Q: What does r2SCAN+U give for monoclinic Ca3CeMn4O12 [Pm]?
A: The local magnetic moment on Ce is 0.13 μB.

Q: What does r2SCAN+rVV10 with HSE06 band edges give for a tantalum dioxide (100) (P42/mnm) contact on zinc sulfide (111)A (F-43m), fit 2 (remark: this method failed a lab check: a barrier's change between two metals on one substrate)?
A: The Schottky barrier to the conduction band is 0.940 eV and the Schottky barrier to the valence band is 2.46 eV.

Task: estimate the optB86b-vdW result for catangasite (CTGS).
Answer: elastic constant C33 218 GPa, elastic constant C44 30.5 GPa and elastic constant C66 38.6 GPa
Experiment gives Ca3Ga3TaSi2O14 (P321) a C33 of 225.1 GPa (impedance and pulse-echo), a C44 of 39.02 GPa (4.2 K, ultrasonic pulse-echo) and a C66 of 38.3 GPa (4.2 K, ultrasonic pulse-echo).

Task: estimate the PBEsol+SOC result for tetragonal YFe2Ga2C [P4/mmm].
Answer: mean density of states in a window of roughly ±0.2 eV centred on E_F 0.632 states/eV per atom

Task: estimate the r2SCAN+rVV10 result for P3221 SiO2(10-10) on P42/mnm SnO2(100).
Answer: shortest nearest-neighbor distance across the interface 1.66 Å

Q: What does DFT (r2SCAN) give for monoclinic CaPd3Al [Cm]?
A: The average QTAIM atomic volume of Ca is 13.1 Å³, the average QTAIM atomic volume of Pd is 23.0 Å³ and the average QTAIM atomic volume of Al is 7.9 Å³.

Q: What does hybrid DFT (HSE06) give for cubic NaSr3SiS3 [I-43m]?
A: The theoretical E_g is 2.22 eV.

Q: What does r2SCAN+U give for rutile nickel(II) fluoride [P42/mnm]?
A: The vibrational Helmholtz energy A_vib at 50 K is 54 meV per atom, the vibrational Helmholtz energy A_vib at 100 K is 53 meV per atom, the vibrational Helmholtz energy A_vib at 200 K is 43 meV per atom, the vibrational Helmholtz energy A_vib at 298 K is 25 meV per atom, the vibrational Helmholtz energy A_vib at 600 K is -69 meV per atom and the vibrational Helmholtz energy A_vib at 1000 K is -251 meV per atom.

Q: What does DFT (r2SCAN) give for tetragonal La9Ga4 [I4/m]?
A: The average QTAIM atomic volume of La is 29.7 Å³ and the average QTAIM atomic volume of Ga is 33.3 Å³.

Q: What does r2SCAN+rVV10 give for RbKCeBr6 [P-31c]?
A: The centroid of the occupied Ce 4f PDOS (E_VBM = 0) is -0.63 eV, the 4p orbital population per Br atom (occupied states) is 5.4 and the centroid of the occupied Br 4p PDOS (E_VBM = 0) is -0.94 eV.

Task: estimate the Boltzmann equation in the hybrid HSE06, with Zn's mass set to 24.3 result for Mg3ZnTe4 [I-42m] (temperature: 300, grain: 20, mass of: Zn, mass: 24.3).
Answer: average lattice thermal conductivity at room temperature for a grain size of 20 nm (BTE, HSE06, atomic mass of one element changed) 2.48 W/(m·K)

Task: estimate the DFT (r2SCAN) result for tetragonal LiCaMnH8 [I-4].
Answer: formation energy relative to the convex hull 20 meV per atom, atomisation energy per atom 2.61 eV atom⁻¹ and mass per unit volume 1.99 g/cm³

Q: What does hybrid DFT (HSE06) give for substitutional W on the Nb site in rhombohedral Li4TaNb3O12 [R3] (site 3a at 0 0 0.11)?
A: The (+/0) CTL above the VBM is 4.16 eV, the (+/0) CTL below the CBM is 0.95 eV, the (0/-) CTL above the VBM is 4.37 eV and the (0/-) CTL below the CBM is 0.74 eV.

Q: What does hybrid DFT (HSE06) give for tetragonal Cs3ZnBr5 [I4/mcm]?
A: The theoretical lowest direct bandgap is 5.07 eV, the theoretical band-gap energy (incl. SOC) is 4.91 eV and the theoretical min. direct gap (incl. SOC) is 4.91 eV.

Task: estimate the hybrid DFT (HSE06) result for rock-salt SrO [Fm-3m].
Answer: theoretical lowest direct bandgap 4.88 eV and theoretical band-gap energy (incl. SOC) 4.77 eV
Experimentally, it has a smallest direct gap of 5.79 eV (NaCl structure, 2 K, at X) and a band gap of 5.7 eV.

Q: What does r2SCAN+U give for a substitutionally disordered alloy of BaMo0.5Sn0.5(PO4)2 [P-1]?
A: The E_f is -2.69 eV atom⁻¹.